Calculated properties

Na₂CuAuH₆ (sodium copper gold hydride) (I4/mmm) / r2SCAN / cell volume per atom: 10.1 Å³ per atom
ordered Sn₀.₅Si₀.₅C (I4̄2d) / PBE+D3(BJ) / cell volume per atom: 12.9 Å³ per atom
K₂Zn(CO₃)₂ (R3̄m) / r2SCAN / cell volume per atom: 12.0 Å³ per atom
Ca₃PtO₄ (calcium platinum oxide) (Immm) / r2SCAN+rVV10 / cell volume per atom: 13.2 Å³ per atom
K2Co(CO3)2 (I-42d) / r2SCAN+rVV10 / cell volume per atom: 13.8 Å³ per atom
CdMg2Zn2Te5 (Pm) / PET-OMat-S (machine-learned potential) / cell volume per atom: 32.9 Å³ per atom
Ca(BH4)2 (P3121) / HSE06 / cell volume per atom: 12.1 Å³ per atom
rock-salt NaCl (Fm-3m), at 2 GPa / PBE+D3(BJ) / cell volume per atom: 20.6 Å³ per atom [observed: NaCl (Fm-3m) at ambient pressure: volume 22.19 Å³/atom (diffraction)]
rock-salt calcium oxide / revPBE+D3(BJ) / cell volume per atom: 13.8 Å³ per atom [observed: volume 13.94 Å³/atom (298 K, diffraction)]
Ca₃Mn₂Ni₇ intermetallic (R3m) / r2SCAN / cell volume per atom: 15.1 Å³ per atom
AgMoAsO₆ (P3) / r2SCAN / cell volume per atom: 12.4 Å³ per atom
AgAl₄ intermetallic (I4/m) / MACE-MPA-0 (machine-learned potential) / cell volume per atom: 16.8 Å³ per atom
GaHfF₇ (gallium hafnium fluoride) (C2/m) / r2SCAN / cell volume per atom: 11.8 Å³ per atom
NiAs-type manganese selenide (P6₃/mmc) / r2SCAN / cell volume per atom: 19.7 Å³ per atom [observed: MnSe (P63mc): volume 24.70 Å³/atom (diffraction)]
Zr₂RuSi (zirconium ruthenium silicide) (P6₃/mmc) / r2SCAN / cell volume per atom: 18.9 Å³ per atom
Y₈Ru₄N₃ (yttrium ruthenium nitride) (P4mm) / r2SCAN+rVV10 / cell volume per atom: 19.0 Å³ per atom
ilmenite-type zinc metasilicate / HSE06 / cell volume per atom: 9.0 Å³ per atom [observed: ZnSiO3 (C2/c): volume 11.05 Å³/atom (diffraction)]
B2 VRu (Pm-3m) / PBE / cell volume per atom: 13.6 Å³ per atom [observed: volume 13.50 Å³/atom (diffraction)]
TiVRu2 (Fm-3m) / LDA / cell volume per atom: 13.3 Å³ per atom
ScZrCu2 (P4/mmm), no spin / r2SCAN / cell volume per atom: 17.1 Å³ per atom
HfGe₂Te₄Se (Cmcm) / r2SCAN+rVV10 / cell volume per atom: 29.2 Å³ per atom
BaSrZrTiO6 (Pmm2), +4.5% biaxial strain in the (001) plane / r2SCAN / cell volume per atom: 14.4 Å³ per atom
YMnNi4 (Cmmm) / r2SCAN / cell volume per atom: 13.9 Å³ per atom
body-centered cubic niobium, -0.75% equibiaxial strain in (001) / GFN1-xTB (tight binding) / cell volume per atom: 19.0 Å³ per atom [observed: unstrained Nb (Im-3m): volume 18.07 Å³/atom (diffraction)]
ZrCuSiAs-type LaZnAsO (P4/nmm) / r2SCAN+rVV10 / cell volume per atom: 18.7 Å³ per atom
RbMg2Mn2As3 (P4mm) / r2SCAN+rVV10 / cell volume per atom: 24.0 Å³ per atom
perovskite potassium magnesium fluoride / SCAN / cell volume per atom: 12.4 Å³ per atom [observed: volume 12.70 Å³/atom (diffraction)]
AuCd-type MoIr / MACE-MPA-0 (machine-learned potential) / cell volume per atom: 14.9 Å³ per atom [observed: volume 14.64 Å³/atom (diffraction)]
MgCrO₄·5H₂O (P1̄) / r2SCAN+rVV10 / cell volume per atom: 8.8 Å³ per atom [observed: volume 9.14 Å³/atom (296 K, diffraction)]
LiBiSn₂Te₄ (lithium bismuth tin telluride) (C2/m) / r2SCAN+rVV10 / cell volume per atom: 30.6 Å³ per atom
PtCu (I41/amd) / PBEsol / cell volume per atom: 13.4 Å³ per atom
PbGaSnH (lead gallium tin hydride) (P3m1) / MACE-MPA-0 (machine-learned potential) / cell volume per atom: 21.8 Å³ per atom